1. Ti1.25Sc3.75Ge3 [P63/mcm], disordered solid solution: r2SCAN average volume per atom 19 Å3/atom
2. InZn3O4 [I-42m]: r2SCAN average volume per atom 13 Å3/atom
3. Ga2CuPt4La [C2/m], +0.75% biaxial strain in the (001) plane: SevenNet-l3i5 (machine-learned potential) average volume per atom 18 Å3/atom
4. FeNa2GeS4 [C2], spins parallel: LDA average volume per atom 22 Å3/atom
5. HgCuI3 [C2/m]: r²SCAN+rVV10 average volume per atom 36 Å3/atom
6. Pd13Co2Ti2Hf3 [P4/mmm]: r2SCAN average volume per atom 15 Å3/atom
7. PbMnInBr5 [C2/c]: r²SCAN+U+rVV10 average volume per atom 35 Å3/atom
8. Fe4VMg [F-43m]: r2SCAN average volume per atom 13 Å3/atom
9. ZnRu5Si4 [P4/mmm]: r2SCAN average volume per atom 13 Å3/atom
10. In4GaAs2Bi3 [R3m]: LDA average volume per atom 32 Å3/atom
11. W2TaZrGe2 [P4mm]: PET-OMat-S (machine-learned potential) average volume per atom 17 Å3/atom
12. rock-salt ScN: PBEsol average volume per atom 11 Å3/atom [expt.: volume = 10.94 Å³/atom (diffraction)]